DFT results

## Al2SeSCl2 in Pm, No. 6, ε_[010] = +1.2%, uniaxial
r2SCAN+D3(BJ) results
calculated VBM–CBM gap: 4.03 eV

## VPdPt2 in P4/mmm, No. 123
DFT-r2SCAN results
ε_2 at 0.5 eV excluding the intraband (Drude) term: 63
ε_2 at 0.75 eV excluding the intraband (Drude) term: 46
ε_2 at 1 eV excluding the intraband (Drude) term: 35
ε_2 at 1.25 eV excluding the intraband (Drude) term: 34
ε_2 at 1.5 eV excluding the intraband (Drude) term: 39
ε_2 at 2 eV excluding the intraband (Drude) term: 43

## PtTe in P42/m, No. 84, (201) slab
r2SCAN+rVV10 results
surface energy per unit area: 0.99 J/m²

## In0.5625Ga0.4375As/In0.4375Al0.375Ga0.1875As heterostructure on a (001) InP substrate
HSE06 + SOC results
CBO (In0.4375Al0.375Ga0.1875As − In0.5625Ga0.4375As): 0.395 eV
VBO (In0.5625Ga0.4375As − In0.4375Al0.375Ga0.1875As): 0.204 eV
calculated bandgap of In0.5625Ga0.4375As: 0.601 eV
calculated bandgap of In0.4375Al0.375Ga0.1875As: 1.20 eV

## tetradymite-type Sb2SeTe2, Sb-site W, 1 out of 14
HISS results
calculated largest E_g near the Fermi energy: 0.418 eV
calculated energy gap between occupied and unoccupied states: 0.418 eV
total magnetization of the cell: 3 μB
largest atomic spin magnetic moment: 1.971 μB
measured: undoped Sb2SeTe2 (R-3m): band gap 0.34 eV (296 K, optical transmission)

## manganese diphosphide in Pnnm, No. 58
DFT-r2SCAN results
elastic stiffness C11: 345 GPa
elastic stiffness C12: 53.2 GPa
elastic stiffness C13: 68.4 GPa
elastic stiffness C22: 379 GPa
elastic stiffness C23: 4.4 GPa
elastic stiffness C33: 153 GPa

## germanium(IV) selenide in Fdd2, No. 43, conduction electrons
HSE06 + SOC results
Seebeck coefficient at 600 K and a carrier concentration of 1e+18 cm⁻³: -654 uV/K
Seebeck coefficient at 600 K and a carrier concentration of 1e+19 cm⁻³: -456 uV/K
Seebeck coefficient at 600 K and a carrier concentration of 1e+20 cm⁻³: -257 uV/K
Seebeck coefficient at 600 K and a carrier concentration of 1e+21 cm⁻³: -73 uV/K

## Ga2TeF4 in P4/nmm
r2SCAN+rVV10 results
density: 4.53 g/cm^3
decomposition energy (negative if stable): 342 meV atom⁻¹
atomization energy per atom: 3.72 eV/atom

## BaTiN2 in P4/nmm, No. 129, calculated at 600 K
DFT-r2SCAN results
lattice component of thermal conductivity (κ_l): 4.7 W m⁻¹ K⁻¹
isotopically pure lattice thermal conductivity: 4.7 W m⁻¹ K⁻¹
polycrystalline lattice thermal conductivity (100 nm grain size): 3.6 W m⁻¹ K⁻¹
lattice thermal diffusivity: 1.9 mm²/s
heat capacity at constant volume (C_v): 2.43 MJ/(m³ K)
heat-capacity-weighted mean anharmonic linewidth relative to frequency (%): 3.7

## Zr4PSe5 in C2/m, No. 12, (001) slab, outermost layer half a plane of Se, subsurface Se and Zr
DFT-r2SCAN results
scalar surface stress ½ Tr f (positive if tensile): -0.5 N/m

## Zr4GaC3 in P63/mmc, No. 194
DFT-r2SCAN results
density: 6.48 g/cm^3
decomposition energy (negative if stable): -3 meV atom⁻¹
atomization energy per atom: 7.00 eV/atom
electronic density of states at the Fermi level N(E_F): 0.18 per eV per atom

## Ba3ThSe5S2 in Imm2, No. 44, S-site F, defect formation energy minimized over growth conditions
r2SCAN+rVV10 with HSE06 band edges results
formation energy with the Fermi level at midgap: 1.00 eV

## Na6ZnSi2 in C2/m, No. 12
r2SCAN shifted to the HSE06 gap results
calculated onset energy in excess of the band gap E_g: 0.66 eV
E_onset (direct absorption, α = 10/μm): 1.27 eV
linear absorption coefficient (direct transitions, 589 nm): 59 per μm
ideal solar cell efficiency for a 0.5 μm thick absorber with direct absorption only: 2.6 %

## ordered Bi2Te1.5S1.5 in R3m, No. 160
r2SCAN + SOC results
remark: The undoped crystal's own electrons and holes change the coefficient by 10 μV/K or more up to 10¹⁹ per cm³ at 300 K, up to 10²⁰ at 600 K and up to 10²⁰ at 900 K, and the second set's often at heavier doping and lower temperature too. Those values, of which some even have their sign reversed, hang on the gap, and on giving electrons and holes the same relaxation time. r2SCAN usually makes a gap too narrow. HSE06 gives these bands a gap of 0.03 eV
ratio of a-axis electrical conductivity to relaxation time at 300 K without doping: 0.97 ×10¹⁸ per Ω m s
ratio of a-axis electrical conductivity to relaxation time at 600 K without doping: 2.7 ×10¹⁸ per Ω m s
ratio of a-axis electrical conductivity to relaxation time at 900 K without doping: 4.5 ×10¹⁸ per Ω m s

## Ta5Nb in Cmmm, No. 65
DFT-r2SCAN results
ħω_p: 7.63 eV
Fermi velocity v_F (rms): 5.62 ×10⁵ m/s
ρ_0 × λ: 5.02 ×10⁻¹⁶ Ω m²
lowest plasma frequency ω_p: 7.13 eV
plasma frequency along the direction where it is highest: 8.37 eV
ρλ product along the best axis: 4.13 ×10⁻¹⁶ Ω m²

## Co4Rh in I4/m, (231) surface
DFT-r2SCAN results
surface energy per unit area: 2.41 J/m²